Simulation summary

## TaNbSi [#69]
r2SCAN results
E_above_hull: 30 meV per atom
cohesive energy Ec: 6.97 eV per atom
electronic density of states at the Fermi level N(EF): 0.52 per eV per atom
Sommerfeld parameter γ from the bare DOS at EF: 3.66 mJ/(mol K²)
crystallographic density Dx: 10.35 g/cm3
SOC-corrected formation energy: -0.628 eV per atom

## Zr3TiPb2N2 [P3m1]
PBEsol+DMFT at 600 K with a fixed double counting results
magnetic-ion character at the poorer band edge in DMFT, set to 0 if gapless or if a wide band determines the gap: 0.00 %
electronic heat capacity coefficient by DMFT: 10.24 mJ/(mol K²)

## Ba3La2PuTe6 [#12]
r2SCAN+rVV10 results
E_above_hull: 29 meV per atom
cohesive energy Ec: 4.70 eV per atom
electronic density of states at the Fermi level N(EF): 0.52 per eV per atom
Sommerfeld parameter γ from the bare DOS at EF: 14.8 mJ/(mol K²)
crystallographic density Dx: 6.28 g/cm3
SOC-corrected formation energy: -1.864 eV per atom

## YCuIn [#189]
r2SCAN results
Cv (T = 50 K): 30.0 J/(mol K)
Cv (T = 100 K): 57.0 J/(mol K)
Cv (T = 200 K): 69.6 J/(mol K)
Cv (T = 298 K): 72.3 J/(mol K)
Cv (T = 600 K): 74.1 J/(mol K)
Cv (T = 1000 K): 74.7 J/(mol K)

## Ba4Ag3Ga [#25]
r2SCAN results
E_above_hull: 34 meV per atom
cohesive energy Ec: 2.74 eV per atom
electronic density of states at the Fermi level N(EF): 0.65 per eV per atom
Sommerfeld parameter γ from the bare DOS at EF: 12.32 mJ/(mol K²)
crystallographic density Dx: 5.41 g/cm3

## ScPdNiGa [F-43m]
PBEsol results
lowest optical-branch frequency at the BZ center (negative for an imaginary mode): 110.7 cm⁻¹
average linear thermal expansion coefficient at 300 K: 15.04 ppm/°C
average Grüneisen parameter at 300 K: 2.395
heat capacity at constant pressure (300 K): 99.48 J/(mol K)
entropy at 298.15 K: 145.68 J/(mol K)

## PuSbTe [#129]
r2SCAN+rVV10 results
E_above_hull: 0.0 meV per atom
cohesive energy Ec: 4.14 eV per atom
electronic density of states at the Fermi level N(EF): 0.17 per eV per atom
Sommerfeld parameter γ from the bare DOS at EF: 1.20 mJ/(mol K²)
crystallographic density Dx: 9.52 g/cm3
SOC-corrected formation energy: -1.115 eV per atom

## ilmenite-type manganese metagermanate (MnGeO3)
r2SCAN+U results
Cv (T = 50 K): 10.0 J/(mol K)
Cv (T = 100 K): 33.0 J/(mol K)
Cv (T = 200 K): 71.5 J/(mol K)
Cv (T = 298 K): 93.0 J/(mol K)
Cv (T = 600 K): 115.0 J/(mol K)
Cv (T = 1000 K): 121.0 J/(mol K)

## IrNi7 [#225], +3% [001] uniaxial strain
PBEsol+DMFT results
Sommerfeld parameter γ: 80.32 mJ/(mol K²)

## Zr8C5N3 [#166]
r2SCAN results
Cv (T = 50 K): 29 J/(mol K)
Cv (T = 100 K): 112 J/(mol K)
Cv (T = 200 K): 238 J/(mol K)
Cv (T = 298 K): 307 J/(mol K)
Cv (T = 600 K): 371 J/(mol K)
Cv (T = 1000 K): 389 J/(mol K)

## ordered Mg0.5Zn0.5S [#156]
r2SCAN results
phonon entropy Sph(50 K): 5.0 J/(mol K)
phonon entropy Sph(100 K): 16.4 J/(mol K)
phonon entropy Sph(200 K): 38.2 J/(mol K)
phonon entropy Sph(298 K): 55.0 J/(mol K)
phonon entropy Sph(600 K): 87.6 J/(mol K)
phonon entropy Sph(1000 K): 112.6 J/(mol K)

## LiCu2Sn [#194]
r2SCAN results
E_above_hull: 15 meV per atom
cohesive energy Ec: 3.34 eV per atom
electronic density of states at the Fermi level N(EF): 0.21 per eV per atom
Sommerfeld parameter γ from the bare DOS at EF: 2.00 mJ/(mol K²)
crystallographic density Dx: 7.00 g/cm3
SOC-corrected formation energy: -0.185 eV per atom

## Y3ZnGa3 [C2/m]
r2SCAN results
E_above_hull: 18 meV per atom
cohesive energy Ec: 3.90 eV per atom
electronic density of states at the Fermi level N(EF): 0.42 per eV per atom
Sommerfeld parameter γ from the bare DOS at EF: 7.00 mJ/(mol K²)
crystallographic density Dx: 5.82 g/cm3

## Ag3PbBr2F6 [C2/m]
r2SCAN results
E_above_hull: 24 meV per atom
cohesive energy Ec: 2.98 eV per atom
electronic density of states at the Fermi level N(EF): 0.38 per eV per atom
Sommerfeld parameter γ from the bare DOS at EF: 10.7 mJ/(mol K²)
crystallographic density Dx: 6.02 g/cm3
SOC-corrected formation energy: -1.344 eV per atom

## AuSn4 with In on 6 of 16 Sn sites
r2SCAN results
volume change on formation from the elements: 0.0117 %
enthalpy of formation: -0.116 eV/atom
signed distance to the convex hull of competing phases (negative if stable): 0.051 eV/atom

## Mn3P [#82], -0.8% [001] uniaxial strain
PBEsol+DMFT results
Sommerfeld parameter γ: 26.840 mJ/(mol K²)
lab value: unstrained Mn3P (I-4): Sommerfeld coefficient = 104 mJ/(mol K²)

## V3GeC [#63]
r2SCAN results
equilibrium volume at 300 K: 12.02 Å³/atom
theoretical density at a temperature of 300 K: 6.56 g/cm3
bulk modulus without zero-point or thermal effects: 205 GPa
bulk modulus B at 0 K: 200 GPa
bulk modulus B at 300 K: 195 GPa
heat capacity Cp at 300 K: 105.0 J/(mol K)

## Ba2CuPO [#11]
r2SCAN results
Cv (T = 50 K): 45.0 J/(mol K)
Cv (T = 100 K): 83.0 J/(mol K)
Cv (T = 200 K): 109.5 J/(mol K)
Cv (T = 298 K): 117.5 J/(mol K)
Cv (T = 600 K): 123.0 J/(mol K)
Cv (T = 1000 K): 124.0 J/(mol K)

## CuAu6 [R-3m]
r2SCAN results
E_above_hull: 44 meV per atom
cohesive energy Ec: 3.47 eV per atom
electronic density of states at the Fermi level N(EF): 0.27 per eV per atom
Sommerfeld parameter γ from the bare DOS at EF: 4.41 mJ/(mol K²)
crystallographic density Dx: 17.52 g/cm3
SOC-corrected formation energy: 0.022 eV per atom

## Ag3HfS4 [P-43m]
r2SCAN+rVV10 results
E_above_hull: 208 meV per atom
cohesive energy Ec: 4.10 eV per atom
electronic density of states at the Fermi level N(EF): 0.70 per eV per atom
Sommerfeld parameter γ from the bare DOS at EF: 13.28 mJ/(mol K²)
crystallographic density Dx: 4.74 g/cm3
SOC-corrected formation energy: -0.539 eV per atom

## Li3In2 [#166]
r2SCAN results
E_above_hull: 0.0 meV per atom
cohesive energy Ec: 2.28 eV per atom
electronic density of states at the Fermi level N(EF): 0.20 per eV per atom
Sommerfeld parameter γ from the bare DOS at EF: 2.35 mJ/(mol K²)
crystallographic density Dx: 4.39 g/cm3

## Ta2Pt3S8 [#55]
r2SCAN results
phonon entropy Sph(50 K): 39 J/(mol K)
phonon entropy Sph(100 K): 110 J/(mol K)
phonon entropy Sph(200 K): 250 J/(mol K)
phonon entropy Sph(298 K): 356 J/(mol K)
phonon entropy Sph(600 K): 568 J/(mol K)
phonon entropy Sph(1000 K): 731 J/(mol K)

## NbW2C2 [#166]
PBEsol+DMFT results
Sommerfeld parameter γ: 4.850 mJ/(mol K²)

## AuSiTe [#12]
r2SCAN+rVV10 results
E_above_hull: 64 meV per atom
cohesive energy Ec: 3.70 eV per atom
electronic density of states at the Fermi level N(EF): 0.29 per eV per atom
Sommerfeld parameter γ from the bare DOS at EF: 2.07 mJ/(mol K²)
crystallographic density Dx: 8.10 g/cm3
SOC-corrected formation energy: 0.009 eV per atom

## YNiSiN, (100) film, about 7 Å thick (on the ordered crystal's own axes), with Fe for the outermost Ni
PBEsol+DMFT results
Sommerfeld parameter γ: 26.664 mJ/(mol K²)

## rubidium tetrafluoroberyllate (Rb2BeF4) [#62]
r2SCAN results
phonon entropy Sph(50 K): 30.8 J/(mol K)
phonon entropy Sph(100 K): 81.9 J/(mol K)
phonon entropy Sph(200 K): 158.9 J/(mol K)
phonon entropy Sph(298 K): 212.8 J/(mol K)
phonon entropy Sph(600 K): 321.3 J/(mol K)
phonon entropy Sph(1000 K): 406.7 J/(mol K)

## CaMg2Rh [#62]
r2SCAN results
Cv (T = 50 K): 26.4 J/(mol K)
Cv (T = 100 K): 61.6 J/(mol K)
Cv (T = 200 K): 86.8 J/(mol K)
Cv (T = 298 K): 93.6 J/(mol K)
Cv (T = 600 K): 98.0 J/(mol K)
Cv (T = 1000 K): 99.2 J/(mol K)

## Ra2ZnReO6 [#225]
r2SCAN results
E_above_hull: 23 meV per atom
cohesive energy Ec: 5.20 eV per atom
electronic density of states at the Fermi level N(EF): 0.39 per eV per atom
Sommerfeld parameter γ from the bare DOS at EF: 9.2 mJ/(mol K²)
crystallographic density Dx: 9.56 g/cm3
SOC-corrected formation energy: -2.298 eV per atom

## a-(HfO2)0.913(SiO2)0.062(Ta2O5)0.026
r2SCAN+rVV10 results
remark: a learned potential made the glass
vibrational entropy at 300 K: 2.42 k_B per atom
zero-point energy: 69.8 meV per atom

## Hf3GeO8 [#215]
r2SCAN results
lowest optical-branch frequency at the BZ center (negative for an imaginary mode): 106.5 cm⁻¹
average linear thermal expansion coefficient at 300 K: 5.765 ppm/°C
average Grüneisen parameter at 300 K: 1.536
heat capacity at constant pressure (300 K): 220.1 J/(mol K)
entropy at 298.15 K: 211.1 J/(mol K)

## La3ZnGa2 [#123]
r2SCAN results
E_above_hull: 50 meV per atom
cohesive energy Ec: 3.68 eV per atom
electronic density of states at the Fermi level N(EF): 0.76 per eV per atom
Sommerfeld parameter γ from the bare DOS at EF: 10.74 mJ/(mol K²)
crystallographic density Dx: 6.42 g/cm3

## Sc3Pd2Au [#123]
PBEsol+DMFT results
Sommerfeld parameter γ: 10.236 mJ/(mol K²)